Calculated properties

Compound & Space group & Method & Result & experiment \\
\hline
Co$_{3}$O$_{2}$F$_{4}$ & P2$_{1}$/c, monoclinic & DFT-HSE06 & maximum absolute local magnetic moment on Co (atomic-sphere integration) 2.89 Bohr magnetons; maximum absolute local magnetic moment on O (atomic-sphere integration) 0.21 Bohr magnetons & - \\
Ti$_{2}$Sr$_{2}$O$_{5}$ & P4/mmm, tetragonal & DFT-HSE06 & maximum absolute local magnetic moment on Ti (atomic-sphere integration) 0.25 Bohr magnetons & - \\
Ca2IrN2 & I4/mmm & DFT-HSE06 & maximum absolute local magnetic moment on Ir (atomic-sphere integration) 0.30 Bohr magnetons & - \\
MoLaBa$_{2}$O$_{6}$ & C2/m, monoclinic & DFT-HSE06 & maximum absolute local magnetic moment on Mo (atomic-sphere integration) 0.50 Bohr magnetons & - \\
RhHgAg$_{2}$F$_{8}$ & P2/m, monoclinic & DFT-HSE06 & maximum absolute local magnetic moment on Rh (atomic-sphere integration) 0.48 Bohr magnetons & - \\
IrCs$_{2}$I$_{2}$Br$_{4}$ & I4/mmm, tetragonal & DFT-HSE06 & maximum absolute local magnetic moment on Ir (atomic-sphere integration) 0.47 Bohr magnetons & - \\
RuInF$_{6}$ & C2/m, monoclinic & DFT-HSE06 & maximum absolute local magnetic moment on Ru (atomic-sphere integration) 0.66 Bohr magnetons & - \\
Nb$_{3}$CaO$_{6}$ & Immm, orthorhombic & DFT-HSE06 & maximum absolute local magnetic moment on Nb (atomic-sphere integration) 0.20 Bohr magnetons & - \\
VTa$_{3}$Sr$_{4}$O$_{12}$ & Im$\bar{3}$m, cubic & DFT-HSE06 & maximum absolute local magnetic moment on V (atomic-sphere integration) 1.96 Bohr magnetons & - \\
YRhSb2 & P4/nmm & DFT-HSE06 & maximum absolute local magnetic moment on Rh (atomic-sphere integration) 0.48 Bohr magnetons & - \\
Co$_{3}$MnP$_{4}$O$_{16}$ & Pm, monoclinic & DFT-HSE06 & maximum absolute local magnetic moment on Mn (atomic-sphere integration) 3.27 Bohr magnetons; maximum absolute local magnetic moment on Co (atomic-sphere integration) 3.07 Bohr magnetons; maximum absolute local magnetic moment on O (atomic-sphere integration) 0.15 Bohr magnetons & - \\
Ba3BiIr2O9 & C2/c & DFT-HSE06 & maximum absolute local magnetic moment on Ir (atomic-sphere integration) 0.21 Bohr magnetons; maximum absolute local magnetic moment on O (atomic-sphere integration) 0.15 Bohr magnetons & - \\
IrY$_{2}$CaO$_{6}$ & P2$_{1}$/c, monoclinic & DFT-HSE06 & maximum absolute local magnetic moment on Ir (atomic-sphere integration) 0.53 Bohr magnetons & - \\
stibivanite (VSb$_{2}$O$_{5}$) & C2/c, monoclinic & DFT-HSE06 & maximum absolute local magnetic moment on V (atomic-sphere integration) 0.69 Bohr magnetons; maximum absolute local magnetic moment on O (atomic-sphere integration) 0.10 Bohr magnetons & - \\
RuCuSrO$_{6}$ & C2, monoclinic & DFT-HSE06 & maximum absolute local magnetic moment on Ru (atomic-sphere integration) 0.42 Bohr magnetons & - \\
FeBa$_{2}$O$_{4}$ & P2$_{1}$/c, monoclinic & DFT-HSE06 & maximum absolute local magnetic moment on Fe (atomic-sphere integration) 2.98 Bohr magnetons; maximum absolute local magnetic moment on O (atomic-sphere integration) 0.15 Bohr magnetons & - \\
rhombohedral chromic bromide & - & DFT-HSE06 & maximum absolute local magnetic moment on Cr (atomic-sphere integration) 2.93 Bohr magnetons & ordered moment 2.83 μB (rhombohedral BiI3 type, for Cr, polarized neutron diffraction) \\
CoBa$_{2}$TeO$_{6}$ & C2/m, monoclinic & DFT-HSE06 & maximum absolute local magnetic moment on Co (atomic-sphere integration) 2.65 Bohr magnetons & - \\
Pd$_{2}$FeF$_{8}$ & C2/m, monoclinic & DFT-HSE06 & maximum absolute local magnetic moment on Fe (atomic-sphere integration) 4.11 Bohr magnetons; maximum absolute local magnetic moment on Pd (atomic-sphere integration) 0.30 Bohr magnetons; maximum absolute local magnetic moment on F (atomic-sphere integration) 0.10 Bohr magnetons & - \\
C$_{11}$H$_{12}$CuMoN$_{2}$O$_{9}$P$_{2}$ & P$\bar{1}$, triclinic & DFT-HSE06 & maximum absolute local magnetic moment on Cu (atomic-sphere integration) 0.75 Bohr magnetons & - \\
CaCe3V4O16 & P-4m2 & DFT-HSE06 & maximum absolute local magnetic moment on Ce (atomic-sphere integration) 0.70 Bohr magnetons & - \\
U(PO4)Cl & Cmcm & DFT-HSE06 & maximum absolute local magnetic moment on U (atomic-sphere integration) 1.68 Bohr magnetons & - \\
MgNi$_{2}$O$_{5}$ & Cmcm, orthorhombic & DFT-HSE06 & maximum absolute local magnetic moment on Ni (atomic-sphere integration) 1.40 Bohr magnetons; maximum absolute local magnetic moment on O (atomic-sphere integration) 0.37 Bohr magnetons & - \\
TiAgO$_{3}$ & P$\bar{1}$, triclinic & DFT-HSE06 & maximum absolute local magnetic moment on Ag (atomic-sphere integration) 0.42 Bohr magnetons & - \\